Calculated properties

hexagonal Ta3ZrC4 (No. 187) by r2SCAN → V/N 12 Å³/atom
trigonal BaYInBr6 (No. 163) by r²SCAN+rVV10 → V/N 38 Å³/atom
tetragonal InSb (No. 136) by r²SCAN+rVV10 → V/N 37 Å³/atom; vs observed: InSb (F-43m): volume = 33.85 Å³/atom (diffraction)
rhombohedral YAuO2 (No. 166) by LAK → V/N 17 Å³/atom